FeTlAs (#123)
functional: DFT (PBE)
site magnetic moment (max.): 1.78 μ_B
magnetization: 0.00 T
magnitude of the spin polarization at the Fermi level: 0.0 %
E(lowest non-FM order) − E(FM): -51 meV per magnetic atom

CrHfN2 (#166)
functional: r2SCAN meta-GGA
site magnetic moment (max.): 2.08 μ_B
magnetization: 0.59 T
magnitude of the spin polarization at the Fermi level: 65 %
E(lowest non-FM order) − E(FM): 52 meV per magnetic atom

ReO2 (P21/c), no spin
functional: r2SCAN meta-GGA
crystallographic density D_x: 11.53 g/cm^3
atomization energy per atom: 5.96 eV per atom
DOS at E_F: 0.397 per eV per atom
expt.: ReO2 (orthorhombic, Pbcn): density = 11.61 g/cm³ (from unit cell, X-ray)

PbF2 (plumbous fluoride) (#139)
functional: r2SCANh
atomic volume: 14.6 Å3/atom
expt.: PbF2 (Fm-3m): volume = 17.38 Å³/atom (diffraction)

KSrTiOsO6 (F-43m)
functional: r2SCAN+rVV10
atomic volume: 11.8 Å3/atom

Ba2PtAu (#38)
functional: anisotropic Eliashberg theory in PBEsol
T_c obtained by solving the anisotropic Eliashberg equations: 0.0 K

Mg3Sn (Pm-3m)
functional: r2SCAN meta-GGA
net spin moment: 0.00 μB per atom

KCuZrSe3 (#63)
functional: r2SCAN+rVV10
ΔE_f: -1.32 eV per atom